| Formula | Space group | Case | Method | Remark | Result | observed |
|---|---|---|---|---|---|---|
| Pb4Ga4GeS12 | No. 114 | +1.2% equibiaxial strain in (001) | HSE | - | V/N 25.0 Å³/atom | unstrained Pb4Ga4GeS12 (P-421c): volume 23.43 Å³/atom (293 K, diffraction) |
| Ca2Fe3Si4 | Cmcm | - | r²SCAN | the magnetic order is undecided | magnetic moment 0.73 μB per atom | - |
| SnGe3Se3Te (11-20) | No. 160 | 6.1 Å slab | DFT-LDA | - | surface EA 4.48 eV | - |
| ZrPt2Au | No. 139 | - | r²SCAN | - | unscreened Drude plasma frequency ħω_p 4.71 eV; minimum unscreened ħω_p over polarizations 4.29 eV; lowest-energy plasmon 1.05 eV; interband absorption edge 0.93 eV; energy width of the transparent range above the plasmon 0.00 eV; solar absorptance at zero transmittance 48 % | - |
| MgCu2Ge | No. 63 | - | r²SCAN | - | magnitude of the Cu quadrupole coupling constant 11.7 MHz; highest Cu NQR frequency 5.87 MHz; germanium electric field gradient (Vzz) 3.70 ×10²¹ V/m²; Ge quadrupolar asymmetry parameter ηQ 0.55; magnitude of the Ge quadrupole coupling constant 17.5 MHz; highest Ge NQR frequency 2.85 MHz | - |
| YZr5N6 | No. 12 | - | r²SCAN+SOC | - | N(E) within ~0.4 eV of EF 0.286 states/eV per atom | - |
| Ta2Pd3Se8 | No. 55 | Se-site Br, Wyck. 4h, x/a = 0.07, y/b = 0.38, z/c = 0.5, allowed chemical potentials that minimize the defect's E_f | r²SCAN with HSE06 band edges | - | defect formation energy at mid-gap 0.50 eV | - |
| CoMnN2 | R3m | double counting: fixed, bands: r2scan, kelvin: 600 | r²SCAN+DMFT at 600 K with a fixed double counting, paramagnetic | - | DMFT gap in the paramagnetic phase 0.0 eV; largest dynamically screened local magnetic moment along a single axis in the paramagnetic phase (DMFT) 0.36 μ_B; largest unscreened (instantaneous) local moment along one axis within DMFT 1.93 μ_B | - |
| BaLaIn6 | No. 25 | - | r²SCAN | - | real relative permittivity (n² − k²) at 633 nm -5.5; ε″(633 nm) 23 | - |
| Ti2W2AlC3 | P63/mmc | - | r²SCAN | - | magnetic moment 0.00 μB per atom | - |
| NaLuP2S6 | No. 2 | - | r²SCAN | - | root-mean-square displacement of phosphorus atoms along a at 298 K 0.109 Å; root mean square displacement (RMSD) of P along the crystallographic b axis at 298 K 0.102 Å; rms displacement of P along c at 298 K 0.107 Å; root-mean-square displacement of sulfur atoms along a at 298 K 0.133 Å; root mean square displacement (RMSD) of S along the crystallographic b axis at 298 K 0.119 Å; rms displacement of S along c at 298 K 0.134 Å | - |
| La18.18Si18.18O63.64 glass | - | Si-site As, site average | HSE | this method missed its lab check; a learned potential made the glass | 0 → +1 charge transition level above the valence band top, atoms fixed in the relaxed structure of charge state 0 0.95 eV; EC − Et, vertical transition 0 → +1 4.88 eV; 0 → -1 charge transition level above the valence band top, atoms fixed in the relaxed structure of charge state 0 4.48 eV; EC − Et, vertical transition 0 → -1 1.36 eV; -1 → 0 charge transition level above the valence band top, atoms fixed in the relaxed structure of charge state -1 0.46 eV; EC − Et, vertical transition -1 → 0 5.36 eV | - |
| Hf12Ga4Sn5B12 | No. 157 | - | r²SCAN | - | enthalpy of formation -0.73 eV atom⁻¹ | - |
| Y12Co5Ag | No. 71 | - | r²SCAN | - | average partial charge on cobalt by Bader partitioning -2.04 e; average partial charge on silver by Bader partitioning -2.23 e | - |
| Ca3Pd2 | R-3 | - | r²SCAN | - | phonon free energy Fph(50 K) 22 meV per atom; phonon free energy Fph(100 K) 16 meV per atom; phonon free energy Fph(200 K) -9 meV per atom; phonon free energy Fph(298 K) -46 meV per atom; phonon free energy Fph(600 K) -204 meV per atom; phonon free energy Fph(1000 K) -472 meV per atom | - |
| Cu2NiO2 | No. 166 | - | PBEsol+DMFT | - | max. long-lived d moment (PM state) 1.699 μ_B; maximum instantaneous local moment of a d shell 1.801 μ_B | - |